Crystal & Symmetry & Case & Theory & Remark & Result & expt. \\
\hline
Dy-Ag-Sn compound Dy₃Ag₄Sn₄ & Immm, no. 71 & - & r2SCAN & - & dω_max/dP 4.4 cm-1/GPa; mode Grüneisen parameter of the highest-frequency phonon 1.98; minimum mode Grüneisen parameter γ_min (ω ≥ 50 cm-1) 1.66; incompressibility 83 GPa & - \\
ordered Hf₀.₅Zr₀.₅O₂ & Pc, no. 7 & W–Sc complex (W_Hf–Sc_Hf), long-range-ordered alloy & HSE06 & the host may rearrange around Sc_Hf(+1) & Eb for Fermi level at the host's own trapped hole's level (energy cost of separating the pair) 0.01 eV & - \\
Ca₂Al₂Te₅ (calcium aluminum telluride) & P3̄m1, no. 164 & - & rSCAN & - & hole effective mass mh* harmonically averaged over directions 0.496 mₑ & - \\
Hg3Zn3Se4Te2 & P3m1 & - & HSE06 & - & calculated band-gap energy 0.6 eV & - \\
hexagonal TbInO₃ & P6₃cm, no. 185 & absolute temperature 300 K & r2SCAN & - & a-axis lattice thermal conductivity 12 W/m-K; lattice thermal conductivity κl in the b direction 12 W/m-K; κph ∥ c 14 W/m-K & - \\
CaMg9Ag2 & I41/amd & - & r2SCAN & - & interband ε2 at 0.5 eV 119; interband ε2 at 0.75 eV 77; interband ε2 at 1 eV 54; interband ε2 at 1.25 eV 38; interband ε2 at 1.5 eV 26; interband ε2 at 2 eV 13 & - \\
Ga₃SeS₂ & P1̄, no. 2 & - & LDA & - & formation enthalpy -0.7 eV per atom & - \\
ScWN₃ (scandium tungsten nitride) & P2₁/m, no. 11 & - & r2SCAN & - & mh at 4° to the (100) plane normal 0.35 mₑ; mh* (∥ b) 1.1 mₑ; m* of holes at 4° from the c-axis 6.0 mₑ & - \\
Y₂NiRhO₆ (yttrium nickel rhodium oxide) & P2₁/c, no. 14 & - & r2SCAN+U & may be too low, without LO-TO splitting & ω_max 650 cm-1 & - \\
AgNiRhCl6 & P-31m & on the lattice of KNiRhCl6 & M05-2X & - & net spin moment 0.2 Bohr magnetons per atom & - \\
Sr₆Si₂ON & Fm3̄m, no. 225 & - & r2SCAN+rVV10 & - & average QTAIM charge of Sr 1.34 e; average QTAIM charge of Si -2.25 e; average QTAIM charge of O -1.56 e; average QTAIM charge of N -2.01 e & - \\
zinc blende CdS & F4̄3m, no. 216 & - & r2SCAN+rVV10 & - & shear modulus 16 GPa; elastic modulus (E) 44 GPa & CdS (P63mc): Young's modulus 45 GPa; CdS (hexagonal, P63mc): shear modulus 15 GPa (293 K, polycrystal average from single-crystal data) \\
SrZrN2 & R-3m & - & r2SCAN + spin-orbit coupling & The undoped crystal's own electrons and holes change the coefficient by 10 μV/K or more up to 10¹⁸ per cm³ at 600 K and up to 10¹⁹ at 900 K, and the second set's often at heavier doping and lower temperature too. Those values, of which some even have their sign reversed, hang on the gap, and on giving electrons and holes the same relaxation time. r2SCAN usually makes a gap too narrow. HSE06 gives these bands a gap of 1.15 eV & Sa (undoped, 300 K) -268 μV K⁻¹; Sa (undoped, 600 K) -168 μV K⁻¹; Sa (undoped, 900 K) -145 μV K⁻¹; thermopower S (undoped, c direction, 300 K) -721 μV K⁻¹; thermopower S (undoped, c direction, 600 K) -424 μV K⁻¹; thermopower S (undoped, c direction, 900 K) -301 μV K⁻¹ & - \\
2D heterostructure MoSTe/GaS & - & - & r2SCAN+rVV10 with HSE06 band edges & - & conduction-band offset (top layer minus the bottom layer) 0.262 eV & - \\
C₁₄H₁₁NO & P1̄, no. 2 & - & r2SCAN+rVV10 & - & closest H–N contact distance 1.03 angstrom; closest C–H contact distance 1.08 angstrom; closest C–O contact distance 1.24 angstrom; dNN(C–C) 1.38 angstrom & - \\
Bi₂₅FeO₃₉ (bismuth iron oxide) & P1, no. 1 & (011̄)-oriented surface & r2SCAN+U & - & surface energy σ 0.6 J/m² & - \\
BaMn₃O₆ (barium manganese oxide) & C2/m, no. 12 & (110)-oriented surface, BaO-terminated, with 2 O beneath & r2SCAN & - & outward displacement of the outermost Ba atoms relative to the slab centre -0.11 angstrom; outward displacement of the outermost O atoms relative to the slab centre -0.21 angstrom & - \\
Ni₂(TeO₃)Cl₂ & P2₁/m, no. 11 & - & HSE06 & - & largest magnitude of the magnetisation integrated over one Ni-centred atomic sphere 1.69 μ_B & - \\
ordered Cs₀.₅Rb₀.₅ZnAs & P3̄m1, no. 164 & - & PET-OMat-S (machine-learned potential) & - & lowest Γ-point phonon frequency excluding acoustic modes (imaginary reported as negative) 36.99 cm-1; orientation-averaged phonon thermal conductivity at 300 K 2.251 W/m-K; phonon thermal conductivity perpendicular to the c-axis at 300 K 2.986 W/m-K; lattice contribution to the c-axis thermal conductivity at 300 K 0.781 W/m-K; Tr(κL)/3 at 300 K with zero isotopic mass variance 2.283 W/m-K & - \\
orthorhombic-I ZrO₂ & Pbca, no. 61 & - & HSE06 & - & calculated Eg^dir 5.17 eV; calculated band gap in the presence of spin-orbit coupling 5.17 eV & ZrO2 (monoclinic, P21/c): smallest direct gap 5.3 eV (electron energy loss spectroscopy); ZrO2 (phase not stated): band gap 5.8 eV (indirect) \\
Hf₂Cr₂C₃ (hafnium chromium carbide) & C2/m, no. 12 & - & r2SCAN & - & N(EF) with SOC 0.35 per eV per atom; cohesive energy with SOC 6.55 eV per atom & - \\
monoclinic HfO2 & P21/c & Mg on Hf's site next to W on Hf's site & HSE06 & shallow levels aren't counted & lower limit of the stable charge-state range -3 e & - \\
2D heterostructure BN/BiTeI & - & - & HSE06 with r2SCAN's spin-orbit shift & - & calculated band gap Eg of the bottom layer 1.17 eV; calculated band gap Eg of the top layer 5.65 eV & - \\
Ba₂PO₃N & Pnma, no. 62 & - & r2SCAN & - & bulk/shear modulus ratio 1.96; longitudinal acoustic velocity 4.96 km/s; S-wave velocity VS 2.73 km/s; vm 3.05 km/s; characteristic Debye temperature Θ 360 K; glass limit of κ_lat 0.91 W/m-K & - \\